{"formula": "TaP (tantalum phosphide)", "sg": "P-6m2, #187", "xc": "DFT (r2SCAN)", "resistivity at 300 K [μΩ cm]": 19.7, "experimental value": "TaP (I41md): resistivity = 77.98 μΩ cm (single crystal, in the basal plane, 300 K, dc transport in a PPMS)"}
{"formula": "L12 ScPd3", "sg": "Pm-3m, #221", "xc": "DFT (PBEsol)", "resistivity at 300 K [μΩ cm]": 11.4}
{"formula": "ordered Hf0.75Zr0.25N", "sg": "P-6m2, #187", "xc": "DFT (PBEsol)", "resistivity at 300 K [μΩ cm]": 14.2}
{"formula": "NaHf3P4 (sodium hafnium phosphide)", "sg": "R-3m, #166", "xc": "DFT (PBEsol)", "resistivity at 300 K [μΩ cm]": 58.9}
{"formula": "fluorite-type LaH2", "sg": "Fm-3m, #225", "case": "ε_biax = +1% in the (001) plane", "xc": "DFT (PBEsol)", "resistivity at 300 K [μΩ cm]": 16.6, "experimental value": "unstrained LaH2 (Fm-3m): resistivity = 30 μΩ cm (295 K)"}
{"formula": "β-LiAl", "sg": "Fd-3m", "xc": "DFT (r2SCAN)", "resistivity at 300 K [μΩ cm]": 39.3, "experimental value": "resistivity = 21 μΩ cm (295 K)"}
{"formula": "Co-Ni-Be compound CoNiBe2", "sg": "Fm-3m, #225", "xc": "DFT (r2SCAN)", "resistivity at 300 K [μΩ cm]": 3.4}
{"formula": "Th-Pd-Ag compound Th4PdAg", "sg": "I422, #97", "xc": "DFT (r2SCAN)", "resistivity at 300 K [μΩ cm]": 63.3}
{"formula": "Pt3InAl2", "sg": "P6/mmm", "xc": "DFT (PBEsol)", "resistivity at 300 K [μΩ cm]": 9.5}
{"formula": "InPd", "sg": "Pm-3m", "xc": "DFT (r2SCAN)", "resistivity at 300 K [μΩ cm]": 10.6}
{"formula": "ScAuGe (scandium gold germanide)", "sg": "P6_3mc, #186", "xc": "DFT (PBEsol)", "remark": "doubtful", "resistivity at 300 K [μΩ cm]": 53.6, "experimental value": "resistivity = 60 μΩ cm (polycrystal, 300 K)"}
{"formula": "MoGe", "sg": "P213", "xc": "DFT (PBEsol)", "resistivity at 300 K [μΩ cm]": 73.3}